DFT results

ZnSnP2 (space group P-4m2) by r2SCAN with spin–orbit coupling (remark: The undoped crystal's own electrons and holes change the coefficient by 10 μV/K or more up to 10¹⁸ per cm³ at 900 K, and the second set's often at heavier doping and lower temperature too. Those values hang on the gap, and on giving electrons and holes the same relaxation time. r2SCAN usually makes a gap too narrow. HSE06 gives these bands a gap of 1.27 eV) → Seebeck tensor component S$_{aa}$ at 600 K without doping -320 μV/K, Seebeck tensor component S$_{aa}$ at 900 K without doping -211 μV/K, intrinsic S$_{cc}$(600 K) -244 μV/K, intrinsic S$_{cc}$(900 K) -126 μV/K
cubic Cs$_2$MnFe(CN)$_6$ (space group Fm$\bar{3}$m, #225) by r2SCAN shifted to the HSE06 gap → photon energy hν at the 10 per micron onset of direct absorption 5.33 eV, α$_{direct}$ at λ = 589 nm 0.00 per μm, maximum theoretical PV efficiency for a 0.5-micrometer-thick absorber (direct absorption only) 0.0 %
La4SnSe3 (space group I4/mmm), +0.8% uniaxial strain along [100] by r2SCAN → volume per atom 30.7 Å³/atom
glassy SiYON (27 at.% Si, 10.5 at.% Y, 48.1 at.% O and 14.4 at.% N) by r2SCAN+rVV10 (remark: a learned potential made the glass) → k$_{min}$(300 K) in the Cahill-Pohl model 1.1 W m-1 K-1, Cahill minimum lattice thermal conductivity κ$_{min}$ at high temperature 1.3 W m-1 K-1, compressional wave velocity 6.31 km/s, shear wave speed 3.51 km/s
cubic cobalt disilicide (110) contact to monoclinic bismuth vanadate (010), coincidence cell 3 by r2SCAN+rVV10 with HSE06 band edges (remark: this method failed a lab check: a barrier's change between two metals on one substrate) → n-type Schottky barrier height 0.330 eV, p-type Schottky barrier height 2.81 eV
orthorhombic GdScS$_3$ (space group Pnma, #62) by r2SCAN → B/G 2.08, longitudinal sound velocity 5.36 km/s, v$_t$ 2.90 km/s, mean acoustic wave velocity 3.24 km/s, Θ$_D$ 346 K, glass limit of κ$_{lat}$ 0.80 W m-1 K-1
MnSb2O6 (space group P-31m) by r2SCAN+U → B/G 2.17, longitudinal sound velocity 5.94 km/s, v$_t$ 3.17 km/s, mean acoustic wave velocity 3.54 km/s, Θ$_D$ 458 K, glass limit of κ$_{lat}$ 1.3 W m-1 K-1
monoclinic Ga$_5$Al$_3$N$_4$P$_4$ (space group Pm, #6), neutral V$_{\mathrm{P}}$ center (site 3 of 4), 32-atom cell, μ$_i$ = μ$_i$(pure element) by r2SCAN+rVV10 → formation energy 2.30 eV
hexagonal Ca$_3$CuIn$_3$Si$_2$ (space group P$\bar{6}$2m, #189) by r2SCAN → 3d-projected electron count per Cu site in the occupied bands 9.7, centre of gravity of the occupied Cu 3d states with respect to the Fermi energy -3.17 eV, 5s-projected electron count per In site in the occupied bands 1.3, centre of gravity of the occupied In 5s states with respect to the Fermi energy -5.86 eV, 5p-projected electron count per In site in the occupied bands 2.5, centre of gravity of the occupied In 5p states with respect to the Fermi energy -3.04 eV
tetragonal TaAu$_4$ (space group I4/mmm, #139) by r2SCAN → imaginary part of the interband dielectric function at 0.5 eV 26, imaginary part of the interband dielectric function at 0.75 eV 28, imaginary part of the interband dielectric function at 1 eV 34, imaginary part of the interband dielectric function at 1.25 eV 40, imaginary part of the interband dielectric function at 1.5 eV 28, imaginary part of the interband dielectric function at 2 eV 13
BaAg2SiSe4 (space group I222) by r2SCAN with spin–orbit coupling (remark: The undoped crystal's own electrons and holes change the coefficient by 10 μV/K or more up to 10¹⁸ per cm³ at 900 K, and the second set's often at heavier doping and lower temperature too. Those values hang on the gap, and on giving electrons and holes the same relaxation time. r2SCAN usually makes a gap too narrow. HSE06 gives these bands a gap of 1.23 eV) → σ/τ (undoped, 600 K) 0.0015 ×10¹⁸ per Ω m s, σ/τ (undoped, 900 K) 0.031 ×10¹⁸ per Ω m s
tetragonal Zr$_4$CuAu (space group P4/mmm, #123) by r2SCAN → ⟨q$_{Bader}$⟩(Cu) -1.28 e, ⟨q$_{Bader}$⟩(Au) -1.49 e
rhombohedral Li$_2$CrTc$_3$O$_8$ (space group R3m, #160) by r2SCAN+U → Bader volume averaged over Li sites 3.0 Å³, Bader volume averaged over Cr sites 7.8 Å³, Bader volume averaged over Tc sites 10.4 Å³, Bader volume averaged over O sites 12.3 Å³
monoclinic SnGeSSe$_3$ (space group Pm, #6) by rev-vdW-DF2 → volume per atom 24.2 Å³/atom
Ga5As3Se3 (space group Pmm2), O on As's site, site 1c at 0.5 0 0.25, in the growth that favours it most by r2SCAN+rVV10 with HSE06 band edges → formation energy with the Fermi level at midgap 2.19 eV
hexagonal Au$_2$InAl$_2$ (space group P6$_3$/mmc, #194) by r2SCAN → density of states at the Fermi level with spin-orbit coupling 0.34 per eV per atom
rhombohedral Ba$_4$LuRe$_2$O$_{12}$ (space group R$\bar{3}$m, #166) by r2SCAN → mean-field transition temperature T$_{MF}$ 186 K, paramagnetic Curie–Weiss temperature 186 K, magnon bandwidth W 313 meV
monoclinic LaBi$_3$Te$_6$ (space group P2$_1$/m, #11), La$_{\mathrm{Bi}}$ center, Wyckoff 2e, fractional coordinates (0.96, 0.25, 0.7), defect formation energy minimized over allowed chemical potentials by r2SCAN+rVV10 with HSE06 band edges → formation energy with the Fermi level at midgap 0.18 eV
rhombohedral La$_4$Y$_3$ScS$_8$ (space group R$\bar{3}$m, #166) by r2SCAN → CIELAB lightness L* 74, CIELAB a* 12, yellowness (b*) 30, metric chroma C*$_{ab}$ 32
Ta9Ir8AuGa2Ge7 (space group Imm2) by r2SCAN → phononic thermal conductivity κ$_{ph}$ parallel to the crystallographic a axis at 300 K from the BTE at the r2SCAN level 17.17 W m-1 K-1, lattice thermal conductivity along the b axis at 300 K (BTE, r2SCAN) 17.41 W m-1 K-1, c-axis phonon thermal conductivity κ$_{ph}$ at T = 300 K (Boltzmann transport equation, r²SCAN meta-GGA) 23.97 W m-1 K-1, phonon mean free path at 50% cumulative lattice thermal conductivity at 300 K (BTE, r2SCAN) 111.1 nm, isotropic average of the lattice thermal conductivity tensor at 300 K without isotopic disorder (phonon Boltzmann equation, r2SCAN meta-GGA) 19.85 W m-1 K-1, four-phonon scattering fraction for heat-carrying modes at 300 K from the Boltzmann transport equation with r2SCAN 3.0 %
orthorhombic CaZn$_3$In (space group Cmme, #67) by r2SCAN → real part of the dielectric function at 633 nm -7.6, imaginary dielectric function ε$_2$(633 nm) 14
t-ZrO$_2$(001)/cubic barium selenide (100) junction by r2SCAN+rVV10 with HSE06 band edges → valence band lineup (film measured from the substrate) -3.24 eV, conduction band lineup (film measured from the substrate) -0.213 eV
Mg3Al2Se6 (space group R3) by r2SCAN+rVV10 → phonon free energy F$_{ph}$(50 K) 37 meV atom⁻¹, phonon free energy F$_{ph}$(100 K) 33 meV atom⁻¹, phonon free energy F$_{ph}$(200 K) 14 meV atom⁻¹, phonon free energy F$_{ph}$(298 K) -14 meV atom⁻¹, phonon free energy F$_{ph}$(600 K) -144 meV atom⁻¹, phonon free energy F$_{ph}$(1000 K) -374 meV atom⁻¹
triclinic NaSr$_2$OsO$_6$ (space group P$\bar{1}$, #2) by HSE06 → calculated E$_g$^dir 0.75 eV
monoclinic GeSi$_5$C$_6$ (space group Cm, #8) by r2SCAN+D3(BJ) → cell parameter a 11.07 Å, unit-cell edge length b 3.011 Å, unit-cell parameter c 9.573 Å, β angle of the conventional unit cell 124.1 degrees
orthorhombic KCuHfS$_3$ (space group Cmcm, #63) by HSE06 → calculated E$_g$^dir 1.69 eV, calculated band gap in the presence of spin-orbit coupling 1.64 eV, calculated direct band gap with SOC 1.69 eV; vs measured: band gap 1.7 eV (powder, diffuse reflectance), optical gap 1.7 eV (roughly, at an unstated temperature, by diffuse reflectance, on a powder)
orthorhombic ordered Hg$_{0.5}$Cd$_{0.5}$Te (space group Pna2$_1$, #33) by HSE06+D3 → volume per atom 33.5 Å³/atom
orthorhombic InTaO$_4$ (space group Cmc2$_1$, #36) by BEEF-vdW (remark: doubtful) → orientationally averaged effective hole mass (harmonic average) 1.540 mₑ
orthorhombic ScHf$_2$Ag (space group Pmma, #51) by r2SCAN → real part of the dielectric function at 633 nm 0.93, imaginary dielectric function ε$_2$(633 nm) 21
orthorhombic ZnGeN$_2$ (space group Pmc2$_1$, #26), temperature: 300, grain: 20 by Boltzmann equation in r2SCAN → Tr(κ$_L$)/3 at 300 K from DFT (r2SCAN) and the Boltzmann transport equation 72.37 W m-1 K-1, 300 K lattice thermal conductivity (LTC) in the lowest-κ direction from r2SCAN Boltzmann transport calculations 59.79 W m-1 K-1, ratio of maximum to minimum directional lattice thermal conductivity at 300 K from the Boltzmann transport equation with the r2SCAN functional 1.41, average phonon linewidth-to-frequency ratio at 300 K from the Boltzmann transport equation with r2SCAN 0.59 %, ratio of coherence conductivity κ$_c$ to total lattice thermal conductivity κ$_L$ at 300 K (BTE with the r2SCAN functional) 0.20 %, direction-averaged κ$_L$ (r2SCAN, 300 K, 20 nm grains) 9.4 W m-1 K-1
rhombohedral TiS$_2$ (space group R$\bar{3}$m, #166), small hole polaron by r2SCAN+rVV10 (remark: no self-trapped carrier was found) → polaron self-trapping energy 0.00 eV
monoclinic BaSrGeS$_4$ (space group P2$_1$/m, #11), V$_{\mathrm{Ge}}$ center, at the defect's most favorable μ limit by r2SCAN+rVV10 with HSE06 band edges (remark: By its imaginary polar vibration the perfect crystal would distort at 0 K, and these numbers are for the undistorted form) → formation energy with the Fermi level at midgap 1.35 eV